Simulation summary

r2SCAN run on AgBiPtS3 in P212121, #19 finished: effective hole mass parallel to b = 0.87 m0, c-axis hole effective mass = 1.1 m0, a-axis hole effective mass = 4.3 m0
r2SCAN run on Ba3SrY2Sb2O12 in R3, #146 finished: effective mass of holes in the a–b plane = 2.6 m0, c-axis hole effective mass = 2.6 m0
r²SCAN+rVV10 run on AgAuBr2Cl2 in C2/c, #15 finished: hole effective mass at 9° from the c axis = 1.3 m0, effective hole mass along a direction tilted 9° from the normal to the b–c plane = 6.5 m0, effective hole mass parallel to b = 12 m0
r²SCAN+rVV10 run on K3Y3ZrS8 in R-3m finished: effective mass of holes in the a–b plane = 0.62 m0, c-axis hole effective mass = 9.2 m0
r²SCAN+U run on Mn3ClF5 in Cmmm, #65 finished: c-axis hole effective mass = 0.69 m0
r2SCAN run on Eu2Mg(BO3)2 in C2/m, #12 finished: a-axis hole effective mass = 5.9 m0, effective hole mass parallel to b = 11 m0
r2SCAN run on LaZn3P3 in P63/m, #176 finished: effective mass of holes in the a–b plane = 0.61 m0, c-axis hole effective mass = 0.16 m0
r2SCAN run on Li3TaO4 in I4/mmm, #139 finished: effective mass of holes in the a–b plane = 1.4 m0, c-axis hole effective mass = 8.6 m0
r2SCAN run on NaPbF3 in R3c finished: effective mass of holes in the a–b plane = 6.8 m0, c-axis hole effective mass = 3.3 m0
r2SCAN run on K2CaP4O12 in I-4, #82 finished: effective mass of holes in the a–b plane = 20 m0, c-axis hole effective mass = 10 m0
r²SCAN+rVV10 run on K4PtAs2 in R-3m, #166 finished: effective mass of holes in the a–b plane = 2.0 m0, c-axis hole effective mass = 7.8 m0
r²SCAN+rVV10 run on K3Tl3HgBr8 in R-3m finished: effective mass of holes in the a–b plane = 2.7 m0, c-axis hole effective mass = 0.67 m0
r²SCAN+rVV10 run on Rb2Ag2BaCl6 in C2/m, #12 finished: effective hole mass parallel to b = 1.8 m0, m* of holes at 20° from the a-axis = 3.0 m0, hole effective mass at 20° from the normal to the ab plane = 12 m0
r²SCAN+rVV10 run on GeS in P4/nmm finished: effective mass of holes in the a–b plane = 0.094 m0, c-axis hole effective mass = 0.88 m0; vs measured: GeS (orthorhombic layered, Pnma): hole mass 2.44 m_e (along c, 77 K, ARPES)
r²SCAN+rVV10 run on C30H24N6 in P-1, #2 finished: mh* (20° from b) = 5.4 m0, hole effective mass at 13° from the normal to the ab plane = 7.8 m0, m* of holes at 13° from the a-axis = 15 m0
r2SCAN run on CaLa2TiO6 in P21/c finished: m* of holes at 13° from the a-axis = 3.2 m0, effective hole mass parallel to b = 4.1 m0, hole effective mass at 13° from the normal to the ab plane = 6.0 m0
r²SCAN+U run on ZnVO3 in Pnma, #62 finished: c-axis hole effective mass = 2.8 m0, effective hole mass parallel to b = 3.2 m0, a-axis hole effective mass = 4.1 m0
r²SCAN+U run on Ni2Mo3O8 in P63mc, #186 finished: effective mass of holes in the a–b plane = 4.4 m0, c-axis hole effective mass = 2.7 m0
r2SCAN run on K2PbO3 in Cmc21, #36 finished: c-axis hole effective mass = 4.5 m0, effective hole mass parallel to b = 39 m0
r²SCAN+rVV10 run on Ca(O2)Cl2 in C2/m, #12 finished: effective hole mass parallel to b = 19 m0
r2SCAN run on NaNiPS4 in I4/mcm, #140 finished: effective mass of holes in the a–b plane = 3.5 m0, c-axis hole effective mass = 1.8 m0
r²SCAN+rVV10 run on C20H20N4O6S2 in P-1, #2 finished: hole mass mh at 9 degrees from [110] = 9.8 m0, hole mass mh at 18 degrees from [1−10] = 11 m0
r2SCAN run on Cs2PtTeO6 in P-3m1, #164 finished: effective mass of holes in the a–b plane = 20 m0, c-axis hole effective mass = 4.1 m0
r2SCAN run on RbBeH3 in P21/c, #14 finished: c-axis hole effective mass = 0.82 m0, effective hole mass parallel to b = 1.6 m0, effective mass of holes normal to the (100) plane = 3.2 m0